First-principles data

Compound & observed & Theory & ΔHf [eV per atom] \\
\hline
B2 GaNi & formation enthalpy = -89.81 kJ/mol (powder, 298 K, direct synthesis calorimetry) & r²SCAN & -0.36 \\